Computed values

At the r²SCAN+rVV10 level, NaPrTe₂ (Fd3̄m, No. 227) shows a volume of 33.3 Å³ per atom. Experimentally, it has a volume of 33.19 Å³/atom (diffraction).

According to DFT-r2SCAN, SSbSc₂ (Pnma, No. 62) has a ρλ along the worst axis of 78.6 ×10⁻¹⁶ Ω m².

At the r²SCAN+rVV10 level, C₂₀H₂₈Cu₃N₄O₁₆ (P1̄, No. 2) shows a m_e* (DOS) of 17 mₑ, an effective density of states in the conduction band at 300 K of 1.8e+21 cm^-3, an energy of the next same-spin conduction band above the lowest conduction band of 0.00 eV, a separation between the spin-up and spin-down conduction band minima of 0.01 eV, a hole effective mass m_h* of 4.1 mₑ and a valence-band density-of-states effective mass of 5.3 mₑ.

According to r²SCAN+rVV10, amorphous Sn45Zn36In19 oxide (remark: a learned potential made the glass) has a ρ of 6.442 g/cm^3, an elastic modulus (E) of 119.269 GPa, a ⟨CN_cation⟩ of 5.328, a mean nearest-neighbour bond distance of 2.071 Å and a ΔE_form of -1.712 eV per atom.

According to DFT-HSE06, cubic NiO has a calculated band-gap energy of 4.47 eV. Experimentally, it has a band gap of 4.3 eV (rocksalt (cubic)).

According to DFT-r2SCAN, CSeY₂ (R3̄m, No. 166) has a heat of formation of -1.41 eV per atom.

According to DFT-r2SCAN, B₃₂Ti₃₀Ta₂₃W₁₅ metallic glass (remark: a learned potential made the glass; this method failed its lab check) has a total thermal conductivity at 600 K of 8.25 W m⁻¹ K⁻¹.

According to DFT-r2SCAN, BaMgPd2 (Pmmn) has an electric field gradient V_zz at Ba of -9.51 ×10²¹ V/m², an asymmetry parameter of the electric field gradient at Ba of 0.62, a magnitude of e²qQ/h at the Ba site of 54.3 MHz, a Ba NQR frequency ν_NQR (highest line) of 28.8 MHz, an electric field gradient V_zz at Mg of 1.99 ×10²¹ V/m² and an asymmetry parameter of the electric field gradient at Mg of 0.21.

According to DFT-r2SCAN, In₃LaRhZn (Pmma, No. 51) has a bare plasma frequency ω_pl of 3.61 eV, a Fermi-surface rms average of v_F of 5.73 ×10⁵ m/s, a figure of merit ρ_0λ of 22.6 ×10⁻¹⁶ Ω m², a minimum unscreened plasma frequency of 3.21 eV, a maximum plasma energy ħω_p of 4.06 eV and a resistivity × MFP along the best axis of 17.6 ×10⁻¹⁶ Ω m².

At the DFT-r2SCAN level, BiCuNi (P4/nmm, No. 129) shows an ε′(633 nm) of -0.44 and an imaginary part of the dielectric function at 633 nm of 23.

According to r²SCAN+rVV10 shifted to the HSE06 gap, Br₆K₅Rb (C2/m, No. 12) has an E_onset (direct absorption, α = 1/μm) of 5.65 eV, a calculated optical absorption onset relative to E_g of 0.01 eV, an E_onset (direct absorption, α = 10/μm) of 6.40 eV, a direct-transition absorption coefficient α(589 nm) of 0.00 per μm and a theoretical maximum power conversion efficiency of a 0.5 μm thick solar cell from direct absorption of 0.0 %.

At the PBEsol on HSE06 bands + spin-orbit coupling level, ordered Sn₀.₂₅Si₀.₇₅ (Pmmn, No. 59) (remark: doubtful) shows an isotropic average of the electron mobility at T = 300 K of 490.1 cm² V⁻¹ s⁻¹, an electron mobility parallel to the applied stress at 300 K of 336.9 cm² V⁻¹ s⁻¹, a μ_n (⊥ stress, avg., 300 K) of 566.7 cm² V⁻¹ s⁻¹, a Tr(μ_h)/3 at T = 300 K of 3021 cm² V⁻¹ s⁻¹, a μ_h along the stress axis at 300 K of 504.0 cm² V⁻¹ s⁻¹ and a μ_p (⊥ stress, avg., 300 K) of 4279 cm² V⁻¹ s⁻¹.

According to DFT-r2SCAN, high-temperature clinoenstatite (MgO₃Si) (C2/c, No. 15) has a high-frequency dielectric constant ε_∞ of 2.68, an ionic dielectric constant of 3.83, a refractive index n of 1.64, a birefringence Δn of 0.009, a reflectivity below the band gap of 0.058 and an electronic polarisability of 4.61 Å³ per formula unit. Experiment gives MgO3Si (enstatite (orthorhombic), Pbca) a size of the birefringence of 0.009. Experiment gives MgO3Si (Pbca) an electronic permittivity of 2.66 (along c, 60 K, polarised infrared reflectance). Experiment gives MgO3Si (phase not stated) a refractive index of 1.65 (at 589 nm).

At the r²SCAN+U level, NiO₆Pt₂Zn (Cmmm, No. 65) (at a temperature of 600 K) shows a cubic force at classical thermal amplitudes (% of harmonic) of 17, a 100 × τ_4ph⁻¹/τ_total⁻¹ for heat-carrying modes of 21 and a percentage of lattice thermal conductivity from wave-like tunnelling of 3.

According to DFT-r2SCAN, Nb2V3Ge (P63/mmc) has a lightness (L*) of 81, a CIELAB a* of 2, a CIELAB yellow-blue coordinate b* of 2 and a chroma in the CIE L*a*b* colour space of 3.

According to DFT-r2SCAN, B₂CaRh₂ (Fddd, No. 70) (at a temperature of 300 K) has a median heat-carrier MFP of 49 nm, a median speed of heat-carrying phonons of 3.0 km/s and a median τ of heat-carrying phonons of 16 ps.

At the DFT-r2SCAN level, HfTi3O8 (P-1) shows a shortest Ti–O distance of 1.84 Å and a shortest Hf–O distance of 2.02 Å.

At the DFT-r2SCAN level, O₇TeThW (P2₁/c, No. 14) shows a phonon free energy at 50 K of 66 meV per atom, a phonon free energy at 100 K of 64 meV per atom, a phonon free energy at 200 K of 53 meV per atom, a phonon free energy at 298 K of 34 meV per atom, a phonon free energy at 600 K of -60 meV per atom and a phonon free energy at 1000 K of -240 meV per atom.

According to DFT-HSE06, Ba₂LaO₆Ru (R3̄, No. 148) (remark: not the ground state; without LO-TO splitting) has a highest-frequency Γ mode without LO–TO splitting of 760 cm^-1.

According to r²SCAN with HSE06 band edges, the Li_Mg defect in BaMgO₇Si₂Sr (P2₁, No. 4) (in the growth limit that most favours this defect) (remark: further charges may be stable) has a formation energy at the VBM for charge state 0 of 1.56 eV and a formation energy at the VBM for charge state -1 of 3.45 eV.

According to DFT-r2SCAN, As₂Ta₅W (Immm, No. 71) has a K_0 of 198 GPa.

According to DFT-r2SCAN, HfMnSb (Pnma, No. 62) has a maximum sphere-projected spin moment of 3.37 μB, an avg. spin splitting (VBM − 1 eV to VBM) of 0.058 eV, a mean spin splitting ⟨ΔE_s⟩ of the empty bands (lowest 1 eV) of 0.080 eV, a maximum current spin polarization of 8 % and an energy by which the best altermagnetic configuration is favored over the best non-altermagnetic one of 24 meV per magnetic atom.

According to DFT-HSE06, AgCa₂Ga₃Ge₄ (C222, No. 21) has a density of states within about 0.4 eV of the Fermi energy of 0.242 states/eV per atom.

According to r²SCAN + spin-orbit coupling, Ba₂O₄Si (Pnma, No. 62) has a valence-band spin splitting Δ_v of 0.00 meV, a VB spin-splitting coefficient α of 0.00 eV Å, a conduction-band spin splitting of 0.00 meV and a spin-splitting parameter α of the conduction band of 0.00 eV Å.